Computed values

r2SCAN+rVV10 run on CrV2S6 in P2/c finished: 3d orbital population per Cr atom (occupied states) = 4.8, occupied Cr 3d band center relative to the valence band maximum = -2.55 eV, 3d orbital population per V atom (occupied states) = 3.7, occupied V 3d band center relative to the valence band maximum = -3.08 eV, 3p orbital population per S atom (occupied states) = 4.4, occupied S 3p band center relative to the valence band maximum = -3.32 eV
r²SCAN run on Y3AlC in Pm-3m, (210) surface, ending in half a plane of YAl over Y2C finished: vacuum work function = 2.99 eV
r²SCAN run on Ba2BiZnO5 in Cmc2_1 finished: imaginary part of the dielectric constant due to interband transitions at 3 eV = 1.4, imaginary part of the dielectric constant due to interband transitions at 5 eV = 3.6
r²SCAN run on SrPd2GeSi in I4mm finished: Pd quadrupolar coupling magnitude = 39.8 MHz, max. NQR freq. (Pd) = 11.9 MHz, Vzz(Ge) = 4.22 ×10²¹ V/m², electric field gradient asymmetry η at the germanium nucleus = 0.00, Ge quadrupolar coupling magnitude = 20.0 MHz, max. NQR freq. (Ge) = 3.34 MHz
HISS run on LaRhGe2 in Cmcm, (001) surface, 6.5 Å film finished: calculated energy band gap = 0.00 eV
r²SCAN run on BaPt3Ga2 in P6/mmm finished: bare conduction-electron plasma energy Ep = 5.35 eV, smallest eigenvalue of the unscreened plasma frequency tensor = 3.16 eV, lowest-energy plasmon = 12.58 eV, negative of the ratio of the real to the imaginary part of the permittivity at 633 nm = 0.71, opaque-surface solar absorptance α_sol = 34 %, visible light transmittance of a 10 nm film = 35 %
r²SCAN run on Cu2ZnIn2S5 in Cm, absolute temperature 300 K finished: lattice thermal conductivity κL = 8.2 W m⁻¹ K⁻¹, phonon thermal conductivity of the isotopically pure crystal = 8.2 W m⁻¹ K⁻¹, lattice thermal conductivity at a crystallite size of 100 nm = 3.4 W m⁻¹ K⁻¹, thermal diffusivity due to phonons = 4.5 mm²/s, CV per unit volume = 1.81 MJ/(m³ K), Cv-weighted anharmonic phonon linewidth as % of frequency = 2.1
r2SCAN with HSE06 band edges run on ordered Mg0.75Zn0.25O in Pmmm, Li_Mg defect, 1a site (0, 0, 0), most favorable growth conditions for the defect (remark: further charges may be stable) finished: formation energy for EF in the middle of the band gap = -0.55 eV
r²SCAN run on La3GaOS5 in Pnma finished: r²SCAN energy gap without spin-orbit interaction = 1.50 eV [experiment: band gap = 2.3 eV (diffuse reflectance)]
BEEF-vdW run on Hf2Pd3Ag in P4mm, ε_[001] = -0.5%, uniaxial finished: V/N = 17.8 Å3/atom
r²SCAN run on CaRu2Ge2 in Fddd finished: reflectivity (450 nm) = 45 %, reflectivity (550 nm) = 42 %, reflectivity (633 nm) = 41 %, reflectivity (650 nm) = 41 %
r²SCAN run on ordered Cd0.4Zn0.6Te in I-4m2, in the Mg2Zn3Te5 lattice finished: wavenumber of the lowest-lying optical phonon at the Brillouin zone centre (negative if imaginary) = 31.59 cm-1
r²SCAN run on BaAg2AuIn in Imm2 finished: Vzz(Ba) = 3.88 ×10²¹ V/m², electric field gradient asymmetry η at the barium nucleus = 0.53, Ba quadrupolar coupling magnitude = 22.1 MHz, max. NQR freq. (Ba) = 11.6 MHz, Vzz(In) = -8.94 ×10²¹ V/m², electric field gradient asymmetry η at the indium nucleus = 0.13
r²SCAN run on Rh2Zn in Cm finished: real part of the relative permittivity at 633 nm = -16, imaginary relative permittivity (2nk) at 633 nm = 28
r²SCAN run on Mg2Co3Si in P6_3/mmc finished: plasma frequency = 2.33 eV, rms Fermi velocity ⟨v_F²⟩^(1/2) = 2.01 ×10⁵ m/s, bulk resistivity × electron mean free path = 21.4 ×10⁻¹⁶ Ω m², minimum plasma frequency = 2.10 eV, maximum Drude plasma frequency = 2.44 eV, best-axis ρλ = 20.4 ×10⁻¹⁶ Ω m²
r²SCAN run on Mo4Mn2Zn3C3 in C2/c finished: mean Bader basin volume V_Bader of Mo = 14.0 Å³, mean Bader basin volume V_Bader of Mn = 10.7 Å³, mean Bader basin volume V_Bader of Zn = 15.6 Å³, mean Bader basin volume V_Bader of C = 9.3 Å³